Computed values

Formula  Symmetry  System  Functional  Remark  Result  observed
Cu2NiMnO4  P2/m  -  r2SCAN+U  -  formation energy -1.3 eV per atom  -
cubic barium dichloride  Fm-3m  at 6 gigapascals  SCAN  -  volume per atom 29 Å³ per atom  BaCl2 (Fm-3m) at ambient pressure: volume 32.95 Å³/atom (diffraction)
Ca2AlNbO6  P4/mmm  -  r2SCAN  -  theoretical electronic band gap 1.4 eV  -
SrLaO2I  Cmcm  temperature: 300  PET-MAD, anharmonic (SCPH), on a structure that the potential relaxed and DFT didn't  -  lowest static phonon frequency in the supercell at 300 K (SCPH, machine-learned potential) 15 cm^-1; static-limit frequency of the lowest-lying mode that doubles the unit cell, from SCPH at 300 K with a machine-learned force field 23 cm^-1; static ω(Γ) of the lowest optical mode, if IR-active, at T = 300 K (SCPH, MLIP) 44 cm^-1; SCPH anharmonicity score at 300 K computed with a machine-learned interatomic potential 0.22; vibrational free energy F_vib at T = 300 K (SCPH, ML potential) -17.3 meV atom⁻¹; minimum T with no imaginary phonon modes (SCPH + MLIP) 0.0 K  -
La2NBr2F  Ibam  -  DD-r2SCANH with spin-orbit coupling  -  minimum direct energy gap less the fundamental gap with the dielectric-dependent hybrid DD-r²SCANH 0.00 eV  -
Ba2HfNbO6  Fm-3m  -  r2SCAN  the magnetic order is undecided  net spin moment 0.0 Bohr magnetons per atom  -
BaBePb3  Pm-3m  -  r2SCAN  -  formation energy -0.1 eV per atom  -
KRa2IO6  C2/m  -  r2SCAN  -  theoretical direct band gap 3.65 eV  -
CsBa2NpO6  P2_1  -  r2SCAN  -  formation energy -2.9 eV per atom  -
alpha-BIBO  -  -  DD-r2SCANH with spin-orbit coupling  -  minimum direct energy gap less the fundamental gap with the dielectric-dependent hybrid DD-r²SCANH 0.31 eV  -
C15 ScAl2  Fd-3m  -  r2SCAN  -  bulk elastic modulus 95 GPa  -
Ca4SbCl5  C2/m  -  r2SCAN+rVV10 with independent particles and HSE06's gap  -  independent-particle electronic dielectric constant 3.95; polarization-dependent absorption edge shift 1.48 eV; photovoltaic efficiency limit for an absorber thickness of 500 nm 23.6 %; optical absorption coefficient α at 589 nm 4.85 per μm  -
TiRuO3  R3c  -  revPBE  -  theoretical electronic band gap 0.5 eV  -
NbRuPtCu  P4mm  -  LDA  -  theoretical electronic band gap 0.0 eV  -
SrPb3Te4  Pm-3m  -  PBE  -  volume per atom 36 Å³ per atom  -
GeS (germanium(II) sulfide)  Cmcm  -  HSE06@PBE  -  theoretical electronic band gap 0.9 eV  GeS (Pnma): band gap 1.6 eV
Mg2Co12P7  P-6  -  r2SCAN  -  net spin moment 0.2 Bohr magnetons per atom  -
LaGa2  P6/mmm  -  r2SCAN  -  theoretical electronic band gap 0.0 eV  band gap 0 eV (a metal, no gap)
Cs2KMnF6  I4/mmm  -  r2SCAN  -  volume per atom 18 Å³ per atom  -
ScY2GaN4  R-3m  -  PBE  doubtful: it includes the strain energy of another functional's geometry  formation energy -1.3 eV per atom  -
rhombohedral tetraaluminium tricarbide  -  at 4 gigapascals  PET-OMat-S (machine-learned potential)  -  isotropic average of the lattice thermal conductivity tensor at 300 K 26.89 W/(m·K); phonon thermal conductivity κ_ph in the plane normal to c at 300 K 29.13 W/(m·K); κ_L,c(300 K) 22.41 W/(m·K); average lattice thermal conductivity of the isotopically pure crystal at 300 K 26.95 W/(m·K)  -
WNbMo2  P2/m  -  PBEsol  -  bulk elastic modulus 266 GPa  -
AlSeF  P-6m2  -  r2SCAN+rVV10  -  formation energy -2.0 eV per atom  -
CsNaMgI4  I222  -  r2SCAN  -  net spin moment 0.0 Bohr magnetons per atom  -
rock-salt tantalum(IV) carbide  -  -  PBE  without LO-TO splitting  highest phonon wavenumber at q = 0 (without LO–TO splitting) 548 cm^-1  -
KCuMnSe2  I-4m2  -  HSE06  -  theoretical direct band gap 2.70 eV  -
Li2SnS3  C2/m  -  PBE  -  bulk elastic modulus 41 GPa  -
(110) Heusler FeCo2Ge surface  -  thickness t = 6.0 Å  SevenNet-0 (machine-learned potential)  -  E_surf 1.8 J/m²  -
TaBO4 (tantalum orthoborate)  I4_1/amd  temperature: 300, grain: 20  r2SCAN  -  four-phonon scattering fraction for heat-carrying modes at 300 K from the Boltzmann transport equation with r2SCAN 2 %; cutoff MFP giving half of the total lattice thermal conductivity at 300 K by the BTE with the r2SCAN meta-GGA 187.5 nm  -
RbZrSF3  Pmma  -  r2SCAN+rVV10  -  crystal density 3.50 g/cc; cohesive energy 5.25 eV per atom  -
NaSr2Fe2O6  I4/mmm  -  r2SCAN  -  crystal density 4.85 g/cc; cohesive energy 5.02 eV per atom; DOS at E_F 0.07 per eV per atom  -
Zr2Ti3N5  R-3m  O substituting for N (next to 6 Ti), 5% O  PBEsol  -  lattice parameter a 3.081 Å; c-axis length 37.66 Å; mean distance between the dopant and its 6 nearest neighbours 2.219 Å; atomic volume change ΔΩ/Ω_0 0.208 %  -